Calculated properties

| Formula | Space group | System | Method | Result | experiment |
|---|---|---|---|---|---|
| Au2Ca4PSb | P2/m | - | DFT (PBEsol) | lowest optical phonon at the zone centre (negative if imaginary) 35.01 cm⁻¹ | - |
| zinc-blende BP | F-43m | -2% biaxial strain in the (110) plane | r2SCAN meta-GGA | lowest optical phonon at the zone centre (negative if imaginary) 834.0 cm⁻¹; mean lattice thermal conductivity at 300 K 569.7 W/(m K); mean lattice thermal conductivity at 300 K with a single isotope of each element 643.6 W/(m K) | unstrained BP (zincblende, F-43m): thermal conductivity 4.6 W/(cm K) |
| BrH4ILi2O2 | Pmm2 | -1% strain applied along the [001] axis | r2SCAN meta-GGA | lowest optical phonon at the zone centre (negative if imaginary) 32.92 cm⁻¹; mean electronic relative permittivity 2.986; long-wavelength refractive index (mean over directions) 1.728 | - |
| Sc3S2 | R-3m | - | DFT (PBEsol) | lowest optical phonon at the zone centre (negative if imaginary) 134.1 cm⁻¹; resistivity from phonons at 300 K (in the basal plane) 108.2 μΩ cm; resistivity from phonons at 300 K (along c) 67.12 μΩ cm; electron-phonon coupling constant λ 0.396; electrons' mean free path at 300 K 2.501 nm | - |
| AlCuPt2 | Fm-3m | - | DFT (PBEsol) | lowest optical phonon at the zone centre (negative if imaginary) 112.8 cm⁻¹ | - |
| BiO4Y | I41/amd | - | DFT (PBEsol) | lowest optical phonon at the zone centre (negative if imaginary) -37.06 cm⁻¹ | - |
| Al3SnTa2 | Fmmm | - | r2SCAN meta-GGA | lowest optical phonon at the zone centre (negative if imaginary) 49.57 cm⁻¹ | - |
| Hg3Mg2SeTe4 | R3m | fixed Mg2Hg3STe4 cell | r2SCAN meta-GGA | lowest optical phonon at the zone centre (negative if imaginary) 14.99 cm⁻¹ | - |
| ISbZn | Cmcm | - | PET-OMat-S+D3(BJ) (machine-learned potential) | lowest optical phonon at the zone centre (negative if imaginary) 30.33 cm⁻¹ | - |
| CaIr4Y | F-43m | ε_biax = +1% in the (001) plane | DFT (PBEsol) | lowest optical phonon at the zone centre (negative if imaginary) 68.25 cm⁻¹ | - |
| Al2InN3 | P3m1 | -1% strain applied along the [0001] axis | DFT (PBEsol) | lowest optical phonon at the zone centre (negative if imaginary) 104.7 cm⁻¹; mean lattice thermal conductivity at 300 K 77.18 W/(m K); lattice thermal conductivity across the c axis at 300 K 95.60 W/(m K); lattice thermal conductivity along the c axis at 300 K 40.34 W/(m K); mean lattice thermal conductivity at 300 K with a single isotope of each element 77.62 W/(m K) | - |
| As3Ga7N2P2 | R3m | ε_biax = +0.75% in the (0001) plane | DFT (PBEsol) | lowest optical phonon at the zone centre (negative if imaginary) 37.45 cm⁻¹ | - |
| Au2AgNiIn2 | P-4m2 | - | PET-OMat-S (machine-learned potential) | lowest optical phonon at the zone centre (negative if imaginary) 47.16 cm⁻¹ | - |
| HfN4Nb3 | Pmm2 | - | MACE-MPA-0 (machine-learned potential) | lowest optical phonon at the zone centre (negative if imaginary) 121.3 cm⁻¹ | - |
| O6Pb2TiZr | Pmm2 | ε_biax = -0.75% in the (001) plane | DFT (PBEsol) | lowest optical phonon at the zone centre (negative if imaginary) 44.00 cm⁻¹; mean electronic relative permittivity 6.499; long-wavelength refractive index (mean over directions) 2.549 | PbZr0.5Ti0.5O3 (alloy, P4mm): refractive index 2.54 (film, ellipsometry at 633 nm); PbZr0.5Ti0.5O3 (perovskite, P4mm): electronic permittivity 5.64 (film, spectroscopic ellipsometry) |
| AgAu3Pd3 | P63/m | - | PET-OMat-S (machine-learned potential) | lowest optical phonon at the zone centre (negative if imaginary) 55.25 cm⁻¹ | - |
| AsNY2 | P4/mmm | pressurized to 2.5 GPa | WC | lowest optical phonon at the zone centre (negative if imaginary) -164.8 cm⁻¹ | - |
| HfPtAg | I4mm | - | MACE-MPA-0 (machine-learned potential) | lowest optical phonon at the zone centre (negative if imaginary) 107.4 cm⁻¹ | - |
| CaH6LuNa | P-6 | ε_biax = -1% in the (0001) plane | r2SCAN meta-GGA | lowest optical phonon at the zone centre (negative if imaginary) 47.67 cm⁻¹; mean electronic relative permittivity 4.227; long-wavelength refractive index (mean over directions) 2.056; birefringence (extraordinary less ordinary index) 0.037 | - |
| Y5LuN6 | C2/m | - | r2SCAN meta-GGA | lowest optical phonon at the zone centre (negative if imaginary) 120.1 cm⁻¹; mean lattice thermal conductivity at 300 K 11.72 W/(m K); mean lattice thermal conductivity at 300 K with a single isotope of each element 11.72 W/(m K) | - |
| Cu2MgSnSSe3 | Cm | on the lattice of Cu2CdSnSSe3 | MACE-MPA-0 (machine-learned potential) | lowest optical phonon at the zone centre (negative if imaginary) 61.14 cm⁻¹ | - |
| Ca2AuAs | Fm-3m | - | vdW-DF | lowest optical phonon at the zone centre (negative if imaginary) 82.13 cm⁻¹ | - |
| AgClSSr | P4/nmm | +1.2% strain applied along the [001] axis | r2SCAN meta-GGA | lowest optical phonon at the zone centre (negative if imaginary) 39.37 cm⁻¹; mean electronic relative permittivity 5.063; long-wavelength refractive index (mean over directions) 2.250 | - |
| AgCu2PS4 | Pmn21 | ε_biax = +0.8% in the (001) plane | DFT (PBEsol) | lowest optical phonon at the zone centre (negative if imaginary) 40.07 cm⁻¹ | - |